Simulation summary

## amorphous (In2O3)0.449(GeO2)0.261(SnO2)0.188(ZnO)0.101
r2SCAN+rVV10 results
remark: a learned potential made the glass
mass density (ρ): 6.362 g/cm3
Young's modulus (Y): 103.735 GPa
cation coordination number (mean): 5.362
mean nearest-neighbour bond distance: 2.084 Å
energy of formation ΔEf: -1.767 eV/atom

## calcium copper oxide (Ca2CuO3) in Immm, (100) plane strained biaxially by -1%
r2SCAN results
minimum optical phonon frequency ω_min at the Γ point (imaginary modes negative): 169.2 cm^-1

## Y2Mn3Si5 in P4/mnc
r2SCAN results
formation energy from the elements: -0.58 eV/atom

## Sc2BiO in P4/nmm
r2SCAN results
r2SCAN plasma frequency: 3.25 eV
r2SCAN square-wire resistivity ρ (w = 8 nm, T = 300 K): 43.1 uOhm cm
phonon-limited electrical resistivity at 77 K from the Ziman formula: 5.63 uOhm cm
Drude relaxation time at 300 K (r2SCAN): 11.0 fs
r2SCAN relative temperature coefficient of the electron-phonon resistivity, d(ln ρ)/dT, at 300 K: 0.384 % per K
ratio of the largest to the smallest principal resistivity calculated with r2SCAN: 18.04

## palladium platinum sulfide (Pd3PtS4) in P42/m, (121) surface plane, top layer S, then S and Pt, from the bulk band edges
r2SCAN results
conduction band minimum below the vacuum level: 5.53 eV

## yttrium zinc oxide (Y2ZnO4) in C2/m, yttrium-on-zinc antisite (YZn), growth conditions giving the lowest defect formation energy
r2SCAN with HSE06 band edges results
formation energy with the Fermi level at midgap: 0.84 eV

## Ni (111)/CaCO3 (10−14) interface
r2SCAN+rVV10 results
metal–substrate distance: 2.20 Å

## PtBr2I2 in Cmmm
HSEsol results
computed Eg (direct): 1.118 eV

## MgRh2Ga in Fm-3m
r2SCAN results
free-carrier plasma frequency: 6.08 eV
root-mean-square Fermi velocity: 8.46 ×10⁵ m/s
ρλ: 11.5 ×10⁻¹⁶ Ω m²

## Au3GaSi in Cmcm
r2SCAN results
Vzz at the Ga nucleus: -4.68 ×10²¹ V/m²
electric field gradient asymmetry η at the gallium nucleus: 0.12
Ga quadrupolar coupling magnitude: 19.4 MHz
highest nuclear quadrupole resonance frequency of gallium: 9.70 MHz
Vzz at the Si nucleus: 2.51 ×10²¹ V/m²
electric field gradient asymmetry η at the silicon nucleus: 0.18

## tetragonal Cu2ZnGeS4 (001) with a marcasite-type CuSe2 (010) overlayer
r2SCAN+rVV10 results
remark: this method failed a lab check: work of separation
work of separation W_sep: 0.506 J/m^2

## HfZrON2 in I4mm
r2SCAN results
Hf RMS displacement per axis at 298 K: 0.065 Å
Zr RMS displacement per axis at 298 K: 0.066 Å
O RMS displacement per axis at 298 K: 0.123 Å
N RMS displacement per axis at 298 K: 0.079 Å

## Mg3BN3 in P63/m
r2SCAN results
cell volume per atom: 10.0 A^3/atom
measured: Mg3BN3 (P63/mmc): volume 12.46 Å³/atom (diffraction)

## intermetallic SrMg22Zn6 in Fm-3m
r2SCAN results
cell volume per atom: 22.2 A^3/atom

## Zr8Si in I4/mmm, (001) surface, 8.4 Å film
r2SCAN results
density of states within about 0.2 eV of the Fermi energy: 1.302 states/eV per atom

## Ti2FeCo2IrAl2 in P-4m2
r2SCAN results
elastic stiffness constant C11: 346 GPa
elastic stiffness constant C12: 68.1 GPa
elastic stiffness constant C13: 129 GPa
elastic stiffness constant C33: 309 GPa
elastic stiffness constant C44: 133 GPa
elastic stiffness constant C66: 70.7 GPa

## AcPtGeO6 in P312
r2SCAN results
Vzz at the O nucleus: 10.2 ×10²¹ V/m²
electric field gradient asymmetry η at the oxygen nucleus: 0.94
O quadrupolar coupling magnitude: 6.34 MHz
highest nuclear quadrupole resonance frequency of oxygen: 1.70 MHz

## GeS in Pmma
r2SCAN+rVV10 results
wavelength at the reflectance minimum: 560 nm
reflectance at the local minimum of the reflection spectrum: 20 %

## YbUSi2O7 in C2
HSE06 results
computed lowest direct bandgap: 0.28 eV

## GaAl2B2As5(11-20) in R3m, film 3.8 angstroms in thickness
r2SCAN results
surface energy σ: 0.47 J/m^2

## sodium lithium manganese bromide (Na3Li3MnBr8) in R-3m
r2SCAN+U+rVV10 results
hull distance: 7 meV atom⁻¹
calculated density: 3.61 g/cm3

## intermetallic Mg2PdAu8(001) in C2/m, film 12.4 angstroms in thickness
PBEsol results
density of states within about 0.2 eV of the Fermi energy: 0.303 states/eV per atom

## famatinite-type Cu3SbSe4
r2SCAN results
bulk resistivity times mean free path along the axis where the product is largest: 73.3 ×10⁻¹⁶ Ω m²

## gold oxide (AuO) in I41/a, (110) surface plane, film 12.0 angstroms in thickness
WC results
remark: doubtful: it includes the strain energy of another functional's geometry
surface energy σ: 0.81 J/m^2